Calculated properties

## adolfpateraite (KUO2(SO4)(OH)·H2O)
r2SCAN meta-GGA results
E_form: -2.0 eV per atom

## NaAuO2 (Cmcm)
r2SCAN meta-GGA results
mass-specific isochoric heat capacity at 298 K: 0.322 kJ/(kg K)

## Cu3Mn(SeO3)4 (P-1)
r²SCAN + spin-orbit coupling results
Mn orbital magnetic moment (spin quantization axis along [0.39 1 0.47]): -0.004 Bohr magnetons
Mn orbital magnetic moment (spin quantization axis along [0.07 −0.73 1]): -0.003 Bohr magnetons

## Hf2PtAl3 (R-3m)
r2SCAN meta-GGA results
E_form: -0.8 eV per atom

## strontium manganese hafnium oxide (Sr2MnHfO6) (I4/m), at 600 K
r²SCAN+U results
percentage ratio of third-order to harmonic forces under classical thermal sampling: 17
percent 4-phonon contribution to τ⁻¹ of heat-carrying phonons: 24
coherences' conductivity κ_C as a percentage of total lattice thermal conductivity: 29

## WO2 (P63/mmc)
HSE06 hybrid DFT results
theoretical E_g: 1.7 eV

## AlB2-type uranium diboride
revPBE results
unit-cell parameter a: 3.100 angstrom
cell length c: 4.029 angstrom
expt.: a = 3.13, c = 3.989 Å (diffraction)

## Cd2GeS4 (I-42m)
r²SCAN+rVV10 results
E above hull: 6 meV/atom
crystal binding energy relative to isolated atoms: 3.34 eV per atom
volumetric mass density: 4.08 g/cm³

## scandium silicide (Sc2Si) (P63/mmc)
HSE06 hybrid DFT results
theoretical E_g: 0.0 eV

## yttrium boride (Y5B) (R-3m)
HSE06 hybrid DFT results
E_form: 0.0 eV per atom

## Ba8Na4IBr3O24 (Pm-3m)
r2SCAN meta-GGA results
total magnetic moment per atom: 0.0 μB per atom

## SbP5 (Cm), on the lattice of AsP5
rev-vdW-DF2 results
theoretical E_g: 0.0 eV

## potassium copper telluride (K2Cu5Te5) (Cmcm)
r²SCAN+rVV10 results
remark: metallic, and in good metals electrons carry most of the heat
Pugh's ratio B/G: 2.14
speed of longitudinal sound waves: 2.98 km/s
shear wave velocity: 1.60 km/s
Debye sound velocity v_D: 1.79 km/s
Θ_D: 182 K
minimum lattice thermal conductivity κ_min: 0.40 W/m·K

## RbNaSeO4 (I-4)
MS-B86bl results
cell volume per atom: 24 A^3/atom

## SrLa2O4 (Pnma)
r2SCAN meta-GGA results
La–O nearest-neighbor distance: 2.31 angstrom
Sr–O nearest-neighbor distance: 2.60 angstrom

## lanthanum rhodium iridium phosphide (LaRhIrP2) (P4/nmm)
r2SCAN meta-GGA results
theoretical band gap with SOC: 0.00 eV